According to DFT-LDA, Li3MoO3F3 in R3 (at 3 GPa) has a computed energy band gap of 4.07 eV.
At the DFT (PBEsol) level, wurtzite InP (+0.5% [1-100] uniaxial strain) shows a computed energy band gap of 0.60 eV. In experiments on InP (P63mc), the band gap is 1.42 eV (nanostructure, 300 K, photoluminescence).
According to DFT (PBEsol), NaAuC2 in P4/mmm has a computed energy band gap of 0.97 eV.
At the DFT (r2SCAN) level, SnP3O9 in P-6c2 shows a computed energy band gap of 0.54 eV.
At the hybrid DFT (HSE06) level, PbCd3Se2S2 in C2 shows a computed energy band gap of 2.17 eV.
According to hybrid DFT (HSE06), KLiPbCl6 in P312 has a computed energy band gap of 2.86 eV.
At the r²SCAN+rVV10 level, C8H7KS2 in P21/c shows a computed energy band gap of 1.94 eV.
According to DFT (PBEsol), Sc4PtAuAg6 in I4mm has a computed energy band gap of 0.00 eV.